Laboratory data

As measured, Yb4Rh7Ge6 (U4Re7Si6 type, Im-3m, Z = 2) is found to have a unit cell volume of 562.3 Å³.

RbMnSb (P4/nmm, Z = 2, diffraction) was studied experimentally, and its unit cell volume equals 189.6 Å³.

As measured, Rb2P3Se6 (Pca21, Z = 8, diffraction) is found to have a unit cell volume of 2637 Å³.

As measured, ZrNiSn (F-43m, 12 atoms per cell) is found to have a unit cell volume of 226.9 Å³.